| compound | volume of the conventional unit cell, experimental |
|---|---|
| C10H14ON10Cl2 (P2/c, Z = 2, 90 K, diffraction) | 740 Å³, or 10.00 Å³ per atom |
| YbC2 (CaC2 type, I4/mmm, Z = 2) | 80.81 Å³, or 13.47 Å³ per atom |
| Sr2V3Se5O18 (Pnma, Z = 4, 293 K, diffraction) | 1632 Å³, or 14.57 Å³ per atom |
| MoH8C6O3 (P212121, 72 atoms per cell, 173 K, diffraction) | 724.3 Å³, or 10.06 Å³ per atom |
| BaAuGa (P213, 12 atoms per cell) | 333.5 Å³, or 27.79 Å³ per atom |
| ZrCuSiAs (ZrCuSiAs type, P4/nmm, Z = 2) | 129.2 Å³, or 16.15 Å³ per atom |
| Cs3Mo2I9 (P63/mmc, Z = 2, diffraction) | 1125 Å³, or 40.18 Å³ per atom |
| Mn3P (I-4, 32 atoms per cell, Guinier X-ray powder diffraction) | 385 Å³, or 12.03 Å³ per atom |
| Nb3Ge (A15, Pm-3n, 8 atoms per cell, CVD, unirradiated, order parameter 0.86) | 136 Å³, or 16.99 Å³ per atom |
| Na2Cu2P2O7F2 (C2/c, Z = 4, 120 K, diffraction) | 696.6 Å³, or 11.61 Å³ per atom |
| NiFe2O4 (H1_1 (spinel type), Fd-3m, 56 atoms per cell, diffraction) | 586.4 Å³, or 10.47 Å³ per atom |
| B (α-rhombohedral, R-3m, 36 atoms per cell, hexagonal axes) | 262.2 Å³, or 7.28 Å³ per atom |
| Sc3InC (Pm-3m, Z = 1, powder) | 93.58 Å³, or 18.72 Å³ per atom |
| Ce3Te4 (Th3P4 type, I-43d, Z = 4) | 868.8 Å³, or 31.03 Å³ per atom |
| CoSe (NiAs type, P63/mmc, Z = 2) | 58.82 Å³, or 14.71 Å³ per atom |